DFT results

## half-Heusler NbRuSb in F-43m
PBEsol results
lattice constant a: 6.122 Å
density: 9.140 g/cm³
mean distance to the nearest neighbour: 2.651 Å
mean distance from Nb to its 4 nearest neighbours: 2.651 Å
expt.: a = 6.137 Å (experimental value quoted from Evers et al.)

## monoclinic ThSeBr₂ in C2/m, monoclinic
rev-vdW-DF2 results
density: 6.66 g/cm³
energy above competing phases: 27 meV/atom

## calcite-type MgCO₃, biaxially strained by -0.5% in the (0001) plane
PBEsol results
lattice constant a: 4.625 Å
lattice constant c: 14.95 Å
density: 3.034 g/cm³
mean distance to the nearest neighbour: 1.452 Å
shortest distance from C to its first shell of neighbours: 1.292 Å
longest distance from C to its first shell of neighbours: 1.292 Å
expt.: unstrained MgCO3 (magnesite, R-3c): a = 4.633, c = 15.016 Å, density = 3 g/cm³

## CaNi3B2 in P6/mmm
r²SCAN results
density: 6.03 g/cm³
cohesive energy: 5.09 eV/atom
states at Fermi level: 0.42 per eV per atom

## Y2CoTiO6 in P21/c
r2SCAN+U results
energy of formation: -3.25 eV/atom

## trigonal Li₂ZrN₂ in P3̄m1, trigonal, biaxially strained by +1.6% in the (0001) plane
HSE06@PBE results
calculated smallest direct gap: 3.843 eV

## triclinic PbSnSe₂ in P1, triclinic, neutral Sn vacancy (V_Sn) (site 1 of 3), supercell size: 24 atoms, reference: pure elements
r²SCAN results
remark: doubtful: it includes the strain energy of another functional's geometry
defect formation energy: 0.74 eV

## hexagonal InNbS₂ in P6̄m2, hexagonal
r2SCAN+rVV10 results
density: 5.72 g/cm³
energy above competing phases: 41 meV/atom
cohesive energy: 4.91 eV/atom
states at Fermi level: 0.47 per eV per atom

## rhombohedral Sr₂HgUO₆ in R3̄m, rhombohedral
r²SCAN results
volume: 16.5 Å³/atom

## monoclinic Bi₂FeSe₄ in C2/m, monoclinic
r²SCAN results
net moment: 0.00 μB/atom

## NiAs-type VP
PBEsol results
resistivity from phonons at 300 K (in the basal plane): 38.06 μΩ cm
resistivity from phonons at 300 K (along c): 21.98 μΩ cm
electrons' mean free path at 300 K: 5.257 nm

## orthorhombic Rb₅Au₄O₈F in Pmmm, orthorhombic
r²SCAN results
shear modulus: 25 GPa
Young's modulus: 64 GPa